First-principles data

Q: What does HSEsol give for Ba2BiTaO6 [R-3, No. 148]?
A: The formation enthalpy is -2.66 eV/atom.

Task: estimate the PET-OMAD-S (machine-learned potential) result for AlB2-type LuB2 [P6/mmm, No. 191] (remark: without LO-TO splitting).
Answer: highest phonon wavenumber at q = 0 (without LO–TO splitting) 713 1/cm

Experiment gives LiF (Fm-3m) a refractive index of 1.36 (at 3500 nm).
Q: What does r²SCAN, of the electrons alone, at long wavelengths give for LiF [P6_3/mmc, No. 194]?
A: The refractive index is 1.411 and the linear birefringence is 0.001.

Task: estimate the phonons alone in r²SCAN, at 300 K result for LiMg2Ag [Fm-3m, No. 225].
Answer: electron MFP at 300 K from r²SCAN 21.3 nm

Q: What does PBEsol give for hexagonal VB2?
A: The elastic constant C13 is 135.2 GPa, the elastic constant C33 is 512.5 GPa, the elastic constant C44 is 243.5 GPa, the Drude ħω_p (rms average over x, y and z) is 6.172 eV, the ωp (basal plane) is 5.881 eV and the intraband plasma frequency ωp (E ∥ c) is 6.716 eV.

Task: estimate the r2SCAN result for Cs2SnBiAs [Ima2, No. 46].
Answer: formation enthalpy -0.50 eV/atom

Task: estimate the PBEsol result for a neutral Hf vacancy in hexagonal HfB2 (biaxially strained by +1.6% in the (0001) plane, cell of 24 atoms).
Answer: average outward displacement of the defect's nearest neighbors -0.005 angstrom and largest atomic shift in the host crystal 0.016 angstrom

Task: estimate the r2SCAN result for TiSiTe3 [P-1, No. 2].
Answer: formation enthalpy -0.51 eV/atom

Q: What does r2SCAN give for Ca2YNbO6 [P2_1/c, No. 14]?
A: The net spin moment is 0.00 μB/atom.

Q: What does r2SCAN give for KCdTl [Imma, No. 74]?
A: The formation enthalpy is -0.11 eV/atom.

Task: estimate the LDA result for a nanosheet of BAs [P-6m2, No. 187] (2-layer).
Answer: cleavage energy 0.16 J/m^2

In experiments on unstrained TiSe2 (1T, normal (undistorted) phase, P-3m1), the band gap is 0.08 eV (single crystal, ARPES).
Q: What does rev-vdW-DF2 give for 1T-TiSe2 (-1.6% biaxial strain parallel to (0001))?
A: The calculated electronic band gap is 0.00 eV.

Q: What does PBEsol+DMFT at 600 K give for MnAs2O4 [P21] (double counting: following, kelvin: 600)?
A: The smaller of the magnetic-ion shares of the valence and conduction band edge states in DMFT, taken as 0 when no gap exists or a wide band sets it is 2 % and the DMFT average long-lived local moment per Mn atom is 4.8 Bohr magnetons.

Task: estimate the r2SCAN result for Mn4Fe2BeSi2 [Amm2, No. 38].
Answer: largest atom-resolved magnetic moment 3.20 Bohr magnetons, μ_0M_s 1.85 T, magnitude of the spin polarisation of the Fermi-level density of states 21 % and energetic preference for ferromagnetism over the lowest-lying alternative ordering 43.8 meV per magnetic atom

Q: What does r²SCAN+rVV10 give for Ba3HfSiSe7 [P6_3, No. 173]?
A: The crystal density is 5.25 g/cm^3, the energy relative to competing phases is 34 meV per atom and the energy of cohesion is 4.87 eV/atom.

Task: estimate the r2SCAN result for Ca2DySi3 [Cmcm, No. 63].
Answer: formation enthalpy -0.70 eV/atom

Q: What does r2SCAN give for Li2ReRu2Ir3 [P-6m2, No. 187]?
A: The net spin moment is 0.00 μB/atom.

Q: What does r²SCAN+U give for LiCr2F6 [P42nm]?
A: The largest atom-resolved magnetic moment is 3.10 Bohr magnetons, the μ_0M_s is 0.00 T and the energetic preference for ferromagnetism over the lowest-lying alternative ordering is -1.1 meV per magnetic atom.

Task: estimate the the Bethe-Salpeter equation (on r²SCAN's bands) result for Tl2TeCl6 [Fm-3m, No. 225].
Answer: BSE binding energy of the lowest singlet exciton 0.426 eV, energy of the first bright exciton relative to the lowest singlet exciton 0.000 meV, first bright exciton's total oscillator strength 1.66 per nm³ and exciton singlet–triplet splitting 901.5 meV

Task: estimate the r²SCAN, from the optical spectrum result for O3-NaTiS2.
Answer: Drude plasma energy ħω_p 1.64 eV

Task: estimate the PBEsol result for Zr6FeAl2 [P-62m, No. 189].
Answer: net spin moment 0.00 μB/atom

When Cs2SnCl6 (Fm-3m) at ambient pressure is measured, the volume is 30.77 Å³/atom (diffraction).
Q: What does PET-OMAD-S (machine-learned potential) give for vacancy-ordered double perovskite Cs2SnCl6 [Fm-3m] (at 1.5 GPa)?
A: The volume per atom is 27.8 Å3/atom.

Q: What does phonons alone in r²SCAN, at 300 K give for B2 YMg [Pm-3m]?
A: The electron MFP at 300 K from r²SCAN is 4.2 nm.

In the lab, BiSeI (Pnma) shows a density of 7.16 g/cm³ (298 K, X-ray).
Q: What does vdW-DF3-opt2 give for BiSeI [P4/nmm, No. 129]?
A: The crystal density is 7.27 g/cm^3 and the energy relative to competing phases is 95 meV per atom.